Calculated properties

| crystal | symmetry | method | result | expt. |
|---|---|---|---|---|
| monoclinic Gd2O3 | - | r²SCAN | average volume per atom 14.5 Å³/atom | Gd2O3 (Ia-3): volume 15.70 Å³/atom (diffraction) |
| trigonal Ba3TiNb2O9 (barium titanium niobium oxide) | P-3m1 | r2SCAN+U | dNN(Nb–O) 2.02 Å; dNN(Ti–O) 2.03 Å; dNN(Ba–O) 2.86 Å | - |
| hexagonal Y-Zr compound Y3Zr4 | P6_3/m | r²SCAN | principal EFG component Vzz at the Y site 5.11 ×10²¹ V/m²; Y-site field-gradient asymmetry parameter 0.74 | - |
| monoclinic Rb2Li2HfS4 (rubidium lithium hafnium sulfide) | C2/m | r²SCAN | hole eff. mass (b direction) 0.40 m_e; a-axis hole effective mass 1.5 m_e | - |
| monoclinic C12H6S6 | C2/c | PBEsol+D3(BJ) | computed direct gap Eg,dir 0.878 eV | - |
| cubic CaTiF6 (calcium titanium fluoride) | Fm-3m | HSE06+BSE | Eb^exc of the direct-exciton ground state 3.801 eV; E_opt (first bright exciton) 4.510 eV; RI at 589 nm (incl. excitons) 1.561 | - |
| CuInSe2 | P-4m2 | r2SCAN+rVV10 | optical dielectric constant (real part, 633 nm) 7.9; imaginary permittivity ε″ at 633 nm 6.0 | - |
| monoclinic K2SrZn2O4 (potassium strontium zinc oxide) | C2/m | r2SCAN shifted to the HSE06 gap | direct absorption edge (α = 1 μm⁻¹) 3.60 eV; computed energy difference ΔE (absorption onset minus band gap) 0.08 eV; direct absorption edge (α = 10 μm⁻¹) 4.60 eV; linear absorption coefficient (direct transitions, 589 nm) 0.00 per μm; limiting efficiency of a 0.5-micrometre-thick solar cell based on the direct absorption spectrum 0.8 % | - |
| triclinic Ca4Co3NiO24Si8 | P1 | r²SCAN | largest atom-resolved magnetic moment 2.59 μ_B; volume magnetization μ0M 0.00 T; FM stabilisation energy against the most favourable competing order -3 meV per magnetic atom | - |
| IrPt5 | P2/m | r²SCAN | D(E) averaged from about 0.4 eV below to about 0.4 eV above EF 1.381 states/eV per atom; highest zone-center phonon frequency of the computed cell 196.4 cm-1 | - |
| orthorhombic La2Pd8B (lanthanum palladium boride) | Amm2 | r²SCAN | principal EFG component Vzz at the La site -3.88 ×10²¹ V/m²; La-site field-gradient asymmetry parameter 0.48; La quadrupolar coupling magnitude 19.3 MHz; highest nuclear quadrupole resonance frequency of lanthanum 4.04 MHz; principal EFG component Vzz at the B site 0.96 ×10²¹ V/m²; B-site field-gradient asymmetry parameter 0.74 | - |
| LaAg | Pnma | r²SCAN | σ_abs/V for a small spherical nanoparticle in water at λ = 400–700 nm 27 μm²/μm³; σ_abs/V for a small spherical nanoparticle in water at λ = 700–1350 nm 5.1 μm²/μm³ | - |